| Crystal | Space group | System | Method | Remark | Result | experimental value |
|---|---|---|---|---|---|---|
| HfTe4 | P4/mcc | - | r2SCAN+rVV10 | - | theoretical band gap with spin-orbit coupling 0.00 eV | - |
| MoFeSb | F-43m, cubic | - | r2SCAN | - | magnetisation 0.22 T; spin polarisation at Fermi level 85 % | - |
| Cl | Cmce | - | rev-vdW-DF2 | - | volume 25.9 Å³/atom | volume 28.35 Å³/atom (100 K, diffraction) |
| Ga₃Al₂As₅ | I-4m2, tetragonal | +3% uniaxial strain along [100] | TPSS | - | volume 23.6 Å³/atom | - |
| chalcopyrite silver aluminum sulfide | - | - | HSE06+D3 | - | theoretical least direct gap 3.29 eV | band gap 3.13 eV (chalcopyrite) |
| Au₂SbS₂ | C2/m, monoclinic | - | r2SCAN + SOC | The undoped crystal's own electrons and holes change the coefficient by 10 μV/K or more up to 10¹⁸ per cm³ at 600 K and up to 10¹⁹ at 900 K, and the second set's often at heavier doping and lower temperature too. Those values, of which some even have their sign reversed, hang on the gap, and on giving electrons and holes the same relaxation time. r2SCAN usually makes a gap too narrow. HSE06 gives these bands a gap of 1.18 eV | undoped Seebeck coefficient (best conducting, 600 K) -503 μV/K; undoped Seebeck coefficient (best conducting, 900 K) -363 μV/K; undoped Seebeck coefficient (second, 600 K) -488 μV/K; undoped Seebeck coefficient (second, 900 K) -341 μV/K; undoped Seebeck coefficient (third, 600 K) 734 μV/K; undoped Seebeck coefficient (third, 900 K) 560 μV/K | - |
| BaSrIn | F-43m, cubic | - | r2SCAN | - | lattice constant a 8.286 Å; density 3.967 g/cm³; mean distance to the nearest neighbour 3.588 Å | - |
| Nd₃N₂SeBr (1 0 1) | Pnma, orthorhombic | - | r2SCAN+D4 | - | surface energy 0.59 J/m2 | - |
| zinc-blende indium antimonide | - | - | r2SCAN+rVV10 | - | mean linear thermal expansion (100 K) 2.7 ppm/K; mean linear thermal expansion (200 K) 4.6 ppm/K; mean linear thermal expansion (300 K) 5.0 ppm/K; mean linear thermal expansion (400 K) 5.2 ppm/K; mean linear thermal expansion (500 K) 5.2 ppm/K; mean linear thermal expansion (700 K) 5.3 ppm/K | linear thermal expansion coefficient 4.9 10⁻⁶/K (zincblende, 300 K) |
| TaNi₈ | I4/mmm, tetragonal | - | r2SCAN | - | net spin moment (with spin-orbit coupling) 2.48 μB per formula unit | - |
| Li₂AgRuF₈ | Cmmm, orthorhombic | - | r2SCAN | - | electron mass (along c) 0.50 m_e; electron mass (along b) 13 m_e | - |
| ZrTiMo₂Si₂ | Pmn2₁, orthorhombic | on the lattice of HfZrMo2Si2 | r2SCAN | - | bulk modulus 161 GPa | - |
| TmScS3 | R3c | - | HSE06 | 4f levels left out | theoretical least direct gap 3.17 eV | - |
| Mg₄Pt₃AuGa₂ | C2, monoclinic | - | PBEsol | - | theoretical band gap 0.00 eV | - |
| manganese(II) phosphate (Mn₃(PO₄)₂) | P2₁/c, monoclinic | - | r2SCAN+U and HSE06 | - | strongest infrared line 1012 cm-1; strongest infrared line's intensity 1725 km/mol; total infrared intensity 8550 km/mol; highest polar longitudinal frequency 1128 cm-1 | - |
| CsNa₃Li₁₂Ge₄O₁₆ | I4/m, tetragonal | - | r2SCAN | - | density 3.44 g/cm³; energy above competing phases 1 meV/atom; cohesive energy 4.41 eV/atom | - |
| Cu2ZnZrS4 | I-42m | - | HSE06 | - | electronic permittivity 6.85; refractive index 2.62; birefringence 0.050; reflectance below the gap 0.200; electronic polarisability 25.1 Å³ per formula unit | - |
| MnScInS3 | Pnma | - | r2SCAN | - | volume 21.2 Å³/atom | - |
| RbGaAs | C2/m | - | r2SCAN+rVV10 | - | mean Bader charge (Rb) 0.73 e; mean Bader charge (Ga) 0.38 e; mean Bader charge (As) -1.11 e | - |
| β-TeO2 | Pbca | O vacancy, site 8c at 0.21 0.08 0.67 | r2SCAN+rVV10 with HSE06 band edges | further charges may be stable | zero phonon line (hole capture at charge +1) 1.66 eV; relaxation energy (hole capture at charge +1) 1.43 eV; mean phonon energy (hole capture at charge +1) 30 meV; lower bound on the Huang Rhys factor (hole capture at charge +1) 47.6; classical barrier to nonradiative capture (hole capture at charge +1) 0.01 eV | - |
| 1:2 ordered perovskite barium magnesium tantalate | - | conduction electrons | HSE06 + SOC | - | highest power factor over relaxation time (with a coefficient of at least 100 microvolt per K, 300 K) 5.3 ×10¹⁰ W/(m K² s) | - |
| Ba₂CaTe₃ | P-3m1, trigonal | - | PBEsol | without LO-TO splitting | highest zone-center phonon 186 cm-1 | - |
| BaCaCdP2 | Cmc21 | - | LDA | - | theoretical smallest direct gap 0.935 eV | - |
| HfRuGe2 | Pbam | - | r2SCAN | - | electrons per atom (filled shells, Hf 5d) 3.1; band centre from the Fermi level (filled shells, Hf 5d) -3.07 eV; electrons per atom (filled shells, Ru 4d) 7.5; band centre from the Fermi level (filled shells, Ru 4d) -2.96 eV; electrons per atom (filled shells, Ge 4s) 1.3; band centre from the Fermi level (filled shells, Ge 4s) -9.53 eV | - |
| CoRu₂ | Cmcm, orthorhombic | on the lattice of CoNi2 | r2SCAN | - | density of states within about 0.2 eV of the Fermi level 0.930 states/eV per atom; shear modulus (Hill average) 286.4 GPa; Young's modulus (Hill average) 745.7 GPa; Poisson's ratio (Hill average) 0.302; longitudinal speed of sound in a polycrystal 8.601 km/s; transverse speed of sound in a polycrystal 4.582 km/s | - |
| MAX-phase Mo₂GaC | - | - | PET-OMat-S (machine-learned potential) | - | lowest optical phonon at the zone centre (negative if imaginary) 74.82 cm⁻¹ | - |
| Mg₂RhGa₃ | P6₃/mmc, hexagonal | - | r2SCAN | - | absorption of a small sphere in water (400 to 700 nm) 13 μm²/μm³; absorption of a small sphere in water (700 to 1350 nm) 5.9 μm²/μm³ | - |
| TaW2Mo5 | I4/mmm | - | r2SCAN | - | permittivity at 633 nm (ε1) -0.82; permittivity at 633 nm (ε2) 27 | - |
| CoCr2SeS3 | Imm2 | at 600 K | r2SCAN | - | lattice thermal conductivity 8.1 W/(m K); isotopically pure lattice thermal conductivity 8.1 W/(m K); lattice thermal conductivity in 100 nm grains 4.3 W/(m K); lattice thermal diffusivity 3.6 mm²/s; isochoric heat capacity 2.23 MJ/(m³ K); heat capacity weighted anharmonic linewidth percent of frequency 1.3 | - |
| RhCu₅ | C2/m, monoclinic | - | r2SCAN | - | states at the Fermi level per eV per atom of its element (Rh 4d) 0.88; states at the Fermi level per eV per atom of its element (Cu 3d) 0.15 | - |
| CoTeSe2 | P21/m | at 300 K | r2SCAN+rVV10 | - | cubic forces at classical thermal displacements percent of harmonic 22; four phonon percent of heat carrying phonons scattering 13; tunnelling percent of conductivity 7 | - |
| erbium antimonide (100) deposited on lanthanum monoselenide (100) | - | - | r2SCAN+rVV10 | - | work of separation 1.51 J/m²; shortest distance across 2.99 Å; contact potential 1.79 eV | - |